{"compound": "Ta6Mn5Ru", "space_group": "Immm", "method": "r²SCAN", "average volume per atom [Å3/atom]": 14.4}
{"compound": "InGaS3", "space_group": "P61", "system": "+1% biaxial strain in the (0001) plane", "method": "r²SCAN", "average volume per atom [Å3/atom]": 24.2}
{"compound": "TiCl2", "space_group": "Fmm2", "system": "-0.5% biaxial strain in the (010) plane", "method": "r²SCAN+D3(BJ)", "average volume per atom [Å3/atom]": 19.0}
{"compound": "BaBi(CO3)2", "space_group": "C2/c", "method": "r²SCAN", "average volume per atom [Å3/atom]": 15.0}
{"compound": "K2SrMnV2O8", "space_group": "P-3m1", "method": "r²SCAN", "average volume per atom [Å3/atom]": 14.2}
{"compound": "Cu2CdSiSeS3", "space_group": "Cm", "method": "HSE06", "average volume per atom [Å3/atom]": 20.2}
{"compound": "In4NAs3", "space_group": "P3m1", "method": "MACE-MPA-0 (machine-learned potential)", "average volume per atom [Å3/atom]": 25.9}
{"compound": "Ca2SnO4", "space_group": "I4/mmm", "method": "M06-SX", "average volume per atom [Å3/atom]": 13.8, "experimental value": "Ca2SnO4 (Pbam): volume = 13.02 Å³/atom (diffraction)"}
{"compound": "ZrTi3B2", "space_group": "P-1", "system": "-1.5% biaxial strain in the (100) plane", "method": "PET-MAD-S 1.6 (machine-learned potential)", "average volume per atom [Å3/atom]": 13.9}
{"compound": "ZnMnF4", "space_group": "C2/c", "method": "r²SCAN+U", "average volume per atom [Å3/atom]": 11.6}
{"compound": "Ca3Fe2O7", "space_group": "Cmc21", "method": "r²SCAN", "average volume per atom [Å3/atom]": 11.3}
{"compound": "NaSr2InI2Br4", "space_group": "P1", "system": "at 2 GPa", "method": "BEEF-vdW", "average volume per atom [Å3/atom]": 35.0}
{"compound": "Al3GaGeO8", "space_group": "Cm", "method": "SevenNet-l3i5 (machine-learned potential)", "average volume per atom [Å3/atom]": 10.6}
{"compound": "Rb2NbCl6", "space_group": "I4/mmm", "method": "r²SCAN+rVV10", "average volume per atom [Å3/atom]": 27.4}
{"compound": "ZrPd3Te2Se6", "space_group": "P1", "method": "r²SCAN", "average volume per atom [Å3/atom]": 23.7}
{"compound": "Li3VO4·6H2O", "space_group": "R3", "method": "r²SCAN", "average volume per atom [Å3/atom]": 8.8}
{"compound": "InTaO4", "space_group": "Cmmm", "system": "+1.5% biaxial strain in the (001) plane", "method": "r²SCAN", "average volume per atom [Å3/atom]": 12.7, "experimental value": "unstrained InTaO4 (P2/c): volume = 11.98 Å³/atom (diffraction)"}
{"compound": "MgCu2In2S5", "space_group": "P1", "system": "Cm order", "method": "PBEsol", "average volume per atom [Å3/atom]": 21.2}
{"compound": "AgPbTeF", "space_group": "P4/nmm", "method": "rev-vdW-DF2", "average volume per atom [Å3/atom]": 23.3}
{"compound": "GaAl3PAs3", "space_group": "R3m", "method": "r²SCAN", "average volume per atom [Å3/atom]": 22.2}
{"compound": "Co2IrPd", "space_group": "P4/mmm", "method": "r²SCAN", "average volume per atom [Å3/atom]": 13.2}
{"compound": "ZnSbAsO6", "space_group": "P-31c", "method": "r²SCAN", "average volume per atom [Å3/atom]": 10.8}
{"compound": "K2MnTiS4", "space_group": "Fddd", "method": "r²SCAN+rVV10", "average volume per atom [Å3/atom]": 26.6}
{"compound": "Na4BiIn3O8", "space_group": "R-3m", "method": "r²SCAN", "average volume per atom [Å3/atom]": 13.1}